{"formula": "Sr6Pt2Ag intermetallic", "sg": "P-31m", "xc": "DFT-r2SCAN", "width of hyperbolic range [eV]": 0.00, "mean interband ε2 from 800 to 2500 nm": 27}
{"formula": "Mn2FeAl3 intermetallic", "sg": "P4/mmm", "case": "nonmagnetic calculation", "xc": "DFT-r2SCAN", "energy of formation [eV per atom]": 0.1}
{"formula": "zinc tin oxide (ZnSn2O3)", "sg": "P4mm", "xc": "rev-vdW-DF2", "volume [Å³ per atom]": 18}
{"formula": "BN", "sg": "F-43m", "case": "Si_N center", "xc": "DD-RSH-CAM", "transition level above valence band (0/-1) [eV]": 3.32, "transition level below conduction band (0/-1) [eV]": 3.24}
{"formula": "SbTeAt", "sg": "C2/m", "xc": "r2SCAN+rVV10", "energy of formation [eV per atom]": -0.2}
{"formula": "barium magnesium sulfide (BaMgS2)", "sg": "Pnma", "case": "(100) facet, 3.6 Å thick layer", "xc": "r2SCAN+SOC", "theoretical smallest direct gap [eV]": 2.923}
{"formula": "Pb2O(SO4)", "sg": "C2/m", "case": "holes", "xc": "r2SCAN + spin-orbit coupling", "Seebeck coefficient at 300 K (doping 1e+18 per cm³) [μV/K]": 714, "Seebeck coefficient at 300 K (doping 1e+19 per cm³) [μV/K]": 515, "Seebeck coefficient at 300 K (doping 1e+20 per cm³) [μV/K]": 318, "Seebeck coefficient at 300 K (doping 1e+21 per cm³) [μV/K]": 125}
{"formula": "zirconium nickel phosphide (Zr2NiP)", "sg": "P21/m", "case": "(012) facet, nonmagnetic calculation", "xc": "DFT-r2SCAN", "work function [eV]": 3.7}
{"formula": "hafnium molybdenum zirconium nitride (HfMoZr4N6)", "sg": "Pm", "xc": "HISS+SOC", "density of states within about 0.4 eV of the Fermi level [states/eV per atom]": 0.251}
{"formula": "LaCdPS", "sg": "R-3m", "xc": "BEEF-vdW", "remark": "without LO-TO splitting", "top optical phonon [cm⁻¹]": 265}
{"formula": "CuCrO2", "sg": "P63/mmc", "case": "at 600 K", "xc": "r2SCAN+U", "frequency below which heat is carried in 100 nm grains (50%) [cm-1]": 162, "frequency below which heat is carried in 100 nm grains (90%) [cm-1]": 304}
{"formula": "Ta6Mo5Fe", "sg": "Immm", "xc": "DFT-r2SCAN", "theoretical band gap [eV]": 0.0}
{"formula": "Ti2Rh intermetallic", "sg": "I4/mmm", "xc": "SCAN", "density of states within about 0.4 eV of the Fermi level [states/eV per atom]": 0.565}
{"formula": "Cd4HgSe5", "sg": "R3m", "case": "(11-20) surface, 6.5 Å film", "xc": "DFT-HSE06", "theoretical band gap [eV]": 2.1}
{"formula": "MgBeS2", "sg": "P3m1", "xc": "r2SCAN+rVV10", "volume [Å³ per atom]": 16}
{"formula": "Zr8OsRu intermetallic", "sg": "P-1", "xc": "DFT-r2SCAN", "longest distance from Os to its first shell of neighbours [Å]": 2.830}
{"formula": "PbF4", "sg": "I-43m", "xc": "PET-OMAD-S+D3(BJ) (machine-learned potential)", "volume [Å³ per atom]": 14, "experimental value": "PbF4 (I4/mmm): volume 14.48 Å³/atom (diffraction)"}
{"formula": "NdSe(100) (Fm-3m)/CaCd2P2(10-11) (P-3m1)", "xc": "r2SCAN+rVV10", "remark": "this method failed a lab check: work of separation", "work of separation [J/m²]": 0.81}
{"formula": "RbKSb2F8", "sg": "C2", "xc": "BEEF-vdW", "volume [Å³ per atom]": 21}
{"formula": "Ta3Si", "sg": "Pm-3m", "xc": "AM05", "volume [Å³ per atom]": 16}
{"formula": "InAl4S7", "sg": "Pmn21", "xc": "DFT-r2SCAN", "vibrational free energy (50 K) [meV/atom]": 48, "vibrational free energy (100 K) [meV/atom]": 45, "vibrational free energy (200 K) [meV/atom]": 31, "vibrational free energy (298 K) [meV/atom]": 8, "vibrational free energy (600 K) [meV/atom]": -103, "vibrational free energy (1000 K) [meV/atom]": -307}
{"formula": "CsK2In3Br6", "sg": "C2/m", "xc": "r2SCAN+rVV10", "hole mass (along b) [m_e]": 0.61, "hole mass (along c) [m_e]": 1.5, "hole mass (normal to the bc plane) [m_e]": 31}
{"formula": "Sr2Ni2Ge", "sg": "R-3m", "xc": "DFT-HSE06", "theoretical band gap [eV]": 0.0}
{"formula": "Y3HfZr2N6", "sg": "C2/m", "xc": "DFT-r2SCAN", "states at the Fermi level per eV per atom of its element (Y 4d)": 0.30, "states at the Fermi level per eV per atom of its element (Hf 5d)": 0.31, "states at the Fermi level per eV per atom of its element (Zr 4d)": 0.51, "states at the Fermi level per eV per atom of its element (N 2p)": 0.082}